DFT results

We ran PBEsol, harmonic on BiGaO3 [Cm] and found that its edge ratio ν_high/ν_low of the lowest-frequency vibrational band gap calculated with PBEsol (1 if no gap opens) is 1, its E_ZPE from PBEsol phonons is 57.1 meV atom⁻¹ and its vibrational contribution to the entropy at T = 298 K from DFT-PBEsol is 121.5 J/(mol K).
When ScYN2 [P3m1] is calculated with PET-OMAD-S (machine-learned potential), the S(298.15 K) is 75.64 J/(mol K).
When Zn2BeSe3 [I-4m2] is calculated with PET-OMAD-S (machine-learned potential), the frequency of the lowest Γ-point optical mode (negative values denote imaginary frequencies) is 65.15 cm^-1, the mean linear thermal expansivity at 300 K is 7.660 ×10⁻⁶ K⁻¹, the mode-averaged Grüneisen parameter at T = 300 K is 0.839, the Cp at 300 K is 136.20 J/(mol K) and the S(298.15 K) is 189.60 J/(mol K).
When MnSiF6 [P312] is calculated with PET-OMat, quasi-harmonic to first order, at constant pressure (on a structure that the potential relaxed and DFT didn't), the molar heat capacity Cp at 300 K using a machine-learning force field is 156.8 J/(mol K).
When α-Ta2C (at 3 GPa) is calculated with PET-OMAD-S (machine-learned potential), the S(298.15 K) is 73.23 J/(mol K). As measured, Ta2C (hexagonal, P-3m1) at ambient pressure has a standard entropy of 83.7 J/(mol K) (298 K).
When BiRhDy [Pnma] is calculated with a learned potential, quasi-harmonic to first order, at constant pressure, on a structure that the potential relaxed and DFT didn't, the molar heat capacity Cp at 300 K using a machine-learning force field is 74.7 J/(mol K).
When A-site-ordered perovskite V4Pd3CaO12 is calculated with PBEsol+DMFT at 600 K, the proportion of states on the magnetic ions at the poorer edge of the DMFT band gap, defined as 0 if the gap is absent or set by a broad band is 0.0 % and the electronic heat capacity coefficient by DMFT is 56 mJ/(mol K²).
When hexagonal LiZnSb [P63mc] (element: Sb) is calculated with PBEsol, harmonic, the edge ratio ν_high/ν_low of the lowest-frequency vibrational band gap calculated with PBEsol (1 if no gap opens) is 1, the E_ZPE from PBEsol phonons is 28.5 meV atom⁻¹, the vibrational contribution to the entropy at T = 298 K from DFT-PBEsol is 108.6 J/(mol K), the normalized first moment of the Sb partial phonon DOS (PBEsol) is 113 cm^-1, the Sb-sublattice mean force constant with the PBEsol functional is 111 N/m and the 1D u_rms (Sb, 0 K, PBEsol) is 0.0396 Å.
When ZnZr2 [I4/mmm] is calculated with a learned potential, harmonic, on a structure that the potential relaxed and DFT didn't, the edge ratio ν_high/ν_low of the lowest-lying vibrational band gap predicted by an ML potential (1 for a gapless spectrum) is 1, the EZP (ML potential) is 25.9 meV atom⁻¹ and the vibrational entropy at 298 K from a machine-learning potential is 111.3 J/(mol K).
We ran PBEsol, harmonic, at constant volume on TlLiPo [Pnma] and found that its isochoric heat capacity at T = 298 K from harmonic lattice dynamics (DFT-PBEsol) is 71.7 J/(mol K).
We ran a learned potential, quasi-harmonic to first order, at constant pressure, on a structure that the potential relaxed and DFT didn't on SnSc3B [Pm-3m] and found that its molar heat capacity Cp at 300 K using a machine-learning force field is 109.0 J/(mol K).
We ran GGA-PBEsol on AlGa3Sb4 [R3m] and found that its frequency of the lowest Γ-point optical mode (negative values denote imaginary frequencies) is 38.16 cm^-1, its mean linear thermal expansivity at 300 K is 6.077 ×10⁻⁶ K⁻¹, its linear thermal expansion coefficient perpendicular to the c axis at 300 K is 5.952 ×10⁻⁶ K⁻¹, its linear thermal expansivity along c at 300 K is 6.329 ×10⁻⁶ K⁻¹, its mode-averaged Grüneisen parameter at T = 300 K is 0.703 and its Cp at 300 K is 189.04 J/(mol K).
We ran GGA-PBEsol on CsCl-type AuY and found that its mean linear thermal expansivity at 300 K is 13.59 ×10⁻⁶ K⁻¹, its mode-averaged Grüneisen parameter at T = 300 K is 2.118, its Cp at 300 K is 51.16 J/(mol K) and its S(298.15 K) is 101.58 J/(mol K).
When Tl3SbSe3 [R3m] is calculated with PBEsol, harmonic, at constant volume, the isochoric heat capacity at T = 298 K from harmonic lattice dynamics (DFT-PBEsol) is 171.5 J/(mol K).
When CuSe2 [Pa-3] is calculated with GGA-PBEsol, the frequency of the lowest Γ-point optical mode (negative values denote imaginary frequencies) is 78.18 cm^-1, the mean linear thermal expansivity at 300 K is 14.43 ×10⁻⁶ K⁻¹, the mode-averaged Grüneisen parameter at T = 300 K is 1.560, the Cp at 300 K is 74.70 J/(mol K) and the S(298.15 K) is 116.13 J/(mol K).
We ran PBEsol+DMFT at 600 K with a fixed double counting on KCo2Se2 [I4/mmm] (double counting: fixed, kelvin: 600) and found that its proportion of states on the magnetic ions at the poorer edge of the DMFT band gap, defined as 0 if the gap is absent or set by a broad band is 0.0 % and its electronic heat capacity coefficient by DMFT is 92.5 mJ/(mol K²).
We ran r2SCAN, harmonic, at constant volume on NiYSi2 [Cmcm] and found that its r2SCAN harmonic phonon heat capacity at 298 K is 88.4 J/(mol K).
When NiK2P2 [Cmcm] is calculated with a learned potential, harmonic, on a structure that the potential relaxed and DFT didn't, the edge ratio ν_high/ν_low of the lowest-lying vibrational band gap predicted by an ML potential (1 for a gapless spectrum) is 1.29, the EZP (ML potential) is 33.7 meV atom⁻¹ and the vibrational entropy at 298 K from a machine-learning potential is 169.5 J/(mol K).
We ran PBEsol with the coupling to phonons on B2 MgLa [Pm-3m] and found that its linear specific heat coefficient is 7.79 mJ/(mol K²). As measured, it has a Sommerfeld coefficient of 6.8 mJ/(mol K²) (specific heat).
We ran PET-OMAD-S (machine-learned potential) on Sr4SeS3 [Pm-3m] and found that its mean linear thermal expansivity at 300 K is 14.95 ×10⁻⁶ K⁻¹, its mode-averaged Grüneisen parameter at T = 300 K is 1.509, its Cp at 300 K is 194.72 J/(mol K) and its S(298.15 K) is 290.08 J/(mol K).
We ran PBEsol, harmonic, at constant volume on IrBaSi [P213] and found that its isochoric heat capacity at T = 298 K from harmonic lattice dynamics (DFT-PBEsol) is 70.2 J/(mol K).
When hexagonal Y2O2S [P-3m1] is calculated with PBEsol, harmonic, the edge ratio ν_high/ν_low of the lowest-frequency vibrational band gap calculated with PBEsol (1 if no gap opens) is 1, the E_ZPE from PBEsol phonons is 53.3 meV atom⁻¹, the vibrational contribution to the entropy at T = 298 K from DFT-PBEsol is 110.0 J/(mol K) and the isochoric heat capacity at T = 298 K from harmonic lattice dynamics (DFT-PBEsol) is 104.5 J/(mol K).
We ran a learned potential, harmonic, at constant volume, on a structure that the potential relaxed and DFT didn't on SnIr2Se2S [Pm] (element: Sn) and found that its harmonic heat capacity at 298 K by a learned potential is 137.4 J/(mol K).
We ran PET-OMAD-S (machine-learned potential) on chalcopyrite GaLiTe2 and found that its frequency of the lowest Γ-point optical mode (negative values denote imaginary frequencies) is 42.22 cm^-1, its mean linear thermal expansivity at 300 K is 16.66 ×10⁻⁶ K⁻¹, its mode-averaged Grüneisen parameter at T = 300 K is 1.053, its Cp at 300 K is 94.40 J/(mol K) and its S(298.15 K) is 154.08 J/(mol K). When it is measured, the linear thermal expansion coefficient is 9.8 10⁻⁶/K (chalcopyrite, 303 to 563 K, variable-temperature powder XRD).
We ran PBEsol, quasi-harmonic to first order, at constant pressure on ErRbO2 [R-3m] and found that its molar heat capacity Cp at 300 K using the PBEsol functional is 89.2 J/(mol K).
We ran PBEsol, quasi-harmonic to first order, at constant pressure on PtPdSr2P2 [Imm2] and found that its molar heat capacity Cp at 300 K using the PBEsol functional is 145.8 J/(mol K).
When rocksalt KCl [Fm-3m] is calculated with GGA-PBEsol, the mean linear thermal expansivity at 300 K is 37.86 ×10⁻⁶ K⁻¹, the mode-averaged Grüneisen parameter at T = 300 K is 1.602, the Cp at 300 K is 51.20 J/(mol K) and the S(298.15 K) is 82.92 J/(mol K). As measured, KCl (Fm-3m) has a linear thermal expansion coefficient of 36 10⁻⁶/K (293 to 333 K), a Grüneisen parameter of 1.6 (298 K, thermal expansion), a heat capacity of 51.3 J/(mol K) (298 K) and a standard entropy of 82.59 J/(mol K) (sylvite, 298 K).
We ran r2SCAN, quasi-harmonic to first order, at constant pressure, with the electrons' part, if any on Al3Hf4 [P6/mmm] and found that its constant-pressure heat capacity Cp at 300 K computed with the r2SCAN functional is 165.2 J/(mol K).
We ran PET-MAD, harmonic, at constant volume, on a structure that the potential relaxed and DFT didn't on RbLuO2 [R-3m] (element: Lu) and found that its harmonic heat capacity at 298 K by a learned potential is 87.6 J/(mol K).
We ran a learned potential, harmonic, at constant volume, on a structure that the potential relaxed and DFT didn't on In2Ru2LaB [P4/mmm] and found that its harmonic heat capacity at 298 K by a learned potential is 134.4 J/(mol K).
We ran harmonic phonons (r2SCAN+U, with PBEsol+U's Born charges) on V3CaO7 [Pnma] and found that its mean phonon wavenumber at the r²SCAN+U level is 402 cm^-1, its phonon ω_max (r2SCAN+U) is 1071 cm^-1, its vibrational zero-point energy at the r2SCAN+U level is 74.7 meV atom⁻¹ and its r2SCAN+U harmonic constant-volume heat capacity at 298 K is 200 J/(mol K).
When Li4MnZr2Br12 [Cmmm] is calculated with a learned potential, quasi-harmonic to first order, at constant pressure, on a structure that the potential relaxed and DFT didn't, the molar heat capacity Cp at 300 K using a machine-learning force field is 471 J/(mol K).